DFT results

germanium-I (Ge)
functional: DFT (PBE)
Cp (300 K): 23.39 J/(mol K)
S at 298.15 K: 33.27 J/(mol K)
expt.: heat capacity = 23.1 J/(mol K) (298 K), standard entropy = 31.09 J/(mol K) (298.15 K, evaluated compilation)

YAlN₂ (space group P3m1)
functional: DFT (PBEsol)
Cp (300 K): 74.28 J/(mol K)
S at 298.15 K: 70.88 J/(mol K)
orientationally averaged refractive index in the long-wavelength limit: 2.501
Δn (ne − no): -0.136

YScN₂ (space group P3m1)
functional: DFT (PBEsol)
Cp (300 K): 78.72 J/(mol K)
S at 298.15 K: 74.40 J/(mol K)
orientationally averaged refractive index in the long-wavelength limit: 2.690

zinc-blende aluminum antimonide (AlSb), at 6 GPa
functional: DFT (PBEsol)
Cp (300 K): 44.60 J/(mol K)
S at 298.15 K: 65.78 J/(mol K)
expt.: AlSb (F-43m) at ambient pressure: heat capacity = 46.4 J/(mol K) (298 K), standard entropy = 15.36 cal/(mol K) (298 K)

Sc2BiSb (space group P4/mmm)
functional: DFT (PBEsol)
Cp (300 K): 96.84 J/(mol K)
S at 298.15 K: 150.20 J/(mol K)

clausthalite (lead selenide) (PbSe), at 8 GPa
functional: DFT (PBEsol)
Cp (300 K): 49.20 J/(mol K)
S at 298.15 K: 90.80 J/(mol K)
expt.: PbSe (Fm-3m) at ambient pressure: heat capacity = 12.003 cal/(mol K) (298 K); PbSe (clausthalite, Fm-3m) at ambient pressure: standard entropy = 102.5 J/(mol K) (298.15 K)

bcc rubidium (Rb), at 4 GPa
functional: DFT (PBEsol)
Cp (300 K): 25.61 J/(mol K)
S at 298.15 K: 61.89 J/(mol K)
expt.: Rb (Im-3m) at ambient pressure: standard entropy = 76.78 J/(mol K) (298.15 K); Rb (bcc, Im-3m) at ambient pressure: heat capacity = 31 J/(mol K) (300 K)

face-centered cubic barium (Ba)
functional: DFT (PBEsol)
Cp (300 K): 26.21 J/(mol K)
S at 298.15 K: 62.70 J/(mol K)
expt.: Ba (Im-3m): heat capacity = 28.2 J/(mol K) (298 K), standard entropy = 62.5 J/(mol K) (298.15 K)

bcc potassium (K), at 6 GPa
functional: DFT (PBE)
Cp (300 K): 25.17 J/(mol K)
S at 298.15 K: 49.78 J/(mol K)
expt.: K (Im-3m) at ambient pressure: heat capacity = 29.3 J/(mol K) (298 K), standard entropy = 64.7 J/(mol K) (298 K)

rock-salt rubidium chloride (RbCl), at 0.5 GPa
functional: DFT (PBEsol)
Cp (300 K): 51.10 J/(mol K)
S at 298.15 K: 93.20 J/(mol K)
expt.: RbCl (Fm-3m) at ambient pressure: heat capacity = 52.38 J/(mol K) (298 K), standard entropy = 95.9 J/(mol K) (298.15 K, evaluated compilation)

B1 potassium fluoride (KF), at 15 GPa
functional: DFT (PBEsol)
Cp (300 K): 44.68 J/(mol K)
S at 298.15 K: 52.26 J/(mol K)
expt.: KF (Fm-3m) at ambient pressure: heat capacity = 49 J/(mol K) (298 K), standard entropy = 66.55 J/(mol K) (298 K)

Mg₂PI (space group R-3m)
functional: DFT (PBEsol)
Cp (300 K): 95.84 J/(mol K)
S at 298.15 K: 137.68 J/(mol K)
orientationally averaged refractive index in the long-wavelength limit: 2.749